Q: What does r2SCAN and r2SCAN+rVV10 give for orthorhombic CsP7 in Pbcm?
A: The static dielectric constant is 7.6.

Measurements on MgMoO4 (C2/m) find a static permittivity of 7 (polycrystal, microwave measurement).
Task: estimate the r2SCAN+D3(BJ) result for wolframite-type MgMoO4.
Answer: static dielectric constant 14.2

Q: What does DFT (PBEsol) give for monoclinic BiInS3 in P21/m ((010) in-plane biaxial strain of -0.8%)?
A: The static dielectric constant is 32.5.

Experiment gives SnSe2 (P-3m1) a static permittivity of 23.2 (in the basal plane, infrared reflectivity).
Q: What does DFT (r2SCAN) give for orthorhombic SnSe2 in Fdd2?
A: The static dielectric constant is 10.0.

Q: What does r2SCAN+U and HSE06 give for triclinic BaLaMnNbO6 in P1?
A: The static dielectric constant is 32.1.

Q: What does DFT (PBEsol) give for monoclinic Ba2Sr2AgAuO4F2 in C2/m ((4+4) SL)?
A: The static dielectric constant is 13.2.

Task: estimate the DFT (r2SCAN) result for monoclinic La2B8O15 in P2/c.
Answer: static dielectric constant 11.9

Q: What does DFT (r2SCAN) give for KB3SeO7 in P21/c?
A: The static dielectric constant is 4.3.

Q: What does DFT (r2SCAN) give for Na2YInI6 in R3?
A: The static dielectric constant is 10.0.

Q: What does DFT (r2SCAN) give for orthorhombic K3B3O4(OH)4·2H2O in Cmc21?
A: The static dielectric constant is 6.3.

Q: What does DFT (PBEsol) give for BaNbSbO6 in Cm?
A: The static dielectric constant is 14.0.

In the lab, MnWO4 (P2/c) shows a static permittivity of 14.3 (298 K, eps22 component, 5-500 kHz).
Task: estimate the RPBE result for monoclinic MnWO4 in P2/c.
Answer: static dielectric constant 21.2

Q: What does DFT (r2SCAN) give for Ge(SeO3)2 in P21/c?
A: The static dielectric constant is 7.4.

Task: estimate the DFT (r2SCAN) result for orthorhombic CdGaON in Pca21.
Answer: static dielectric constant 11.3

Task: estimate the DFT (r2SCAN) result for rhombohedral RbTmO2 in R-3m.
Answer: static dielectric constant 13.9

Q: What does PBEsol+D3(BJ)-ATM give for CaSnF6 in Fm-3m?
A: The static dielectric constant is 4.8.